| crystal | symmetry | theory | cell volume per atom [Å3/atom] | observed |
|---|---|---|---|---|
| FeI2 | C2/m | rVV10 | 31.4 | - |
| Na3Cu3OTe2 | P31m | r2SCAN meta-GGA | 20.4 | - |
| antifluorite Ca2Ge | - | PET-OMAD-S (machine-learned potential) | 30.0 | Ca2Ge (P63mc): volume = 31.39 Å³/atom (diffraction) |
| NaSr3TaO6 | R-3c | r²SCANh | 14.5 | - |